Computed values

## TlCuThSe3 [Cmcm], Se vacancy, site 8f at 0 0.37 0.57
r²SCAN+rVV10 with HSE06 band edges results
remark: further charges may be stable
number of unpaired electrons in the +2 charge state: 0.00
number of unpaired electrons in the +1 charge state: 1
number of unpaired electrons in the 0 charge state: 0.00

## LiYPdGe [F-43m]
DFT-r2SCAN results
theoretical minimum direct band gap: 0.97 eV

## Sc2Se3 (scandium(III) selenide) [No. 70], F-for-Se substitution, Wyckoff position 32h (0.12, 0.37, 0.21), at the chemical potential limit most favourable to the defect
r²SCAN with HSE06 band edges results
remark: further charges may be stable
defect formation energy ΔHD,q (q = +1, EF = EV): -0.23 eV
defect formation energy ΔHD,q (q = 0, EF = EV): 1.21 eV

## Ti2Pd2Ag [No. 127], (100) facet, 11.1 Å thick film
DFT-PBEsol results
work function: 3.93 eV

## SrCaRh2Ge2 [No. 99]
DFT-r2SCAN results
quadrupole asymmetry parameter for rhodium: 0.62

## RaSrCo2O6 [No. 38]
r²SCAN+U results
E(VB) − E(VB−1) in the spin channel of the valence-band maximum: 0.29 eV

## Pd2InSe3 [No. 164]
DFT-r2SCAN results
resistivity × MFP, worst axis: 32.1 ×10⁻¹⁶ Ω m²

## BaAs2B2O7 [No. 155]
DFT-HSE06 results
theoretical electronic band gap: 5.20 eV

## monolayer GaSe on RuAl(110)
r²SCAN+rVV10 with HSE06 band edges results
remark: this method failed a lab check: a barrier's change between two contacts, against spectra
Schottky barrier height for electrons: 0.986 eV
Schottky barrier height for holes: 2.002 eV

## Rb2MnF6 [P63mc]
r²SCAN+U shifted to the HSE06 gap results
ordinary refractive index at 589 nm: 1.56
nc(589 nm): 1.55
experimental value: refractive index 1.5 (hexagonal, K2MnF6 type, approximate, mean of weakly birefringent crystal)

## Ba3Rh2HfO9 [No. 164]
DFT-r2SCAN results
relative change in magnetic moment per unit volumetric strain, (dM/M)/(dV/V): 0.11
bulk modulus B: 172 GPa

## Sr(PF6)Cl [No. 160]
DFT-r2SCAN results
electron effective mass m*: 0.55 mₑ

## Ba4GaSbO8 [No. 65]
DFT-r2SCAN results
incompressibility: 99 GPa

## BaMo2(P2O7)2 [No. 15]
r²SCAN+U and HSE06 results
optical dielectric constant: 2.96
ε_ion: 6.39
optical refractive index: 1.72
optical birefringence: 0.030
sub-gap reflectivity R: 0.070
αel: 26.3 Å³ per formula unit

## ScAlTeO6 [No. 163], N-for-O substitution
r²SCAN with HSE06 band edges results
300 K emission peak width (FWHM) for capture of a VBM hole by the -1 charge state: 0.69 eV

## lanthanum aluminate/AgSb0.5Ta0.5O3 heterostructure, (001) orientation, at the in-plane lattice constant of LSAT
a dielectric-dependent hybrid+SOC results
band offset VBM(LaAlO3) − VBM(AgTa0.5Sb0.5O3): -0.383 eV
theoretical bandgap of LaAlO3: 5.449 eV
theoretical bandgap of AgSb0.5Ta0.5O3: 3.774 eV

## NbFe2Pd [No. 123]
BEEF-vdW results
density of states within about 0.4 eV of the Fermi energy: 0.752 states/eV per atom
spin polarisation of the electronic states near the Fermi level: -80.19 %
maximum atom-resolved spin moment: 1.892 μB

## Sr2CdSb2 [No. 36]
PET-OMAD-S (machine-learned potential) results
volume: 32.6 A^3/atom

## CrV2O5 [Cc]
r²SCAN+U results
net magnetic moment μ: 0.75 Bohr magnetons per atom

## CuCN (copper(I) cyanide) [No. 183], constrained to the AuCN lattice
sX-LDA results
theoretical Eg^dir: 3.950 eV

## Cu4Te3Se [No. 25]
DFT-r2SCAN results
incompressibility: 26 GPa

## IrPtAl4 [C2/m]
r²SCAN+SOC results
enthalpy of formation: -0.76 eV per atom

## reidite (zirconium silicate) [No. 88]
DFT-r2SCAN results
remark: without LO-TO splitting
maximum zone-center phonon frequency (no LO-TO splitting): 890 cm-1
experimental value: highest zone-centre phonon 887 cm⁻¹ (298 K, Raman)

## CuAlCOCl4 [P-1], (010) surface, ending in half a plane of Cl over O, from the bulk band edges
DFT-HSE06 results
conduction band minimum below the vacuum level: 2.59 eV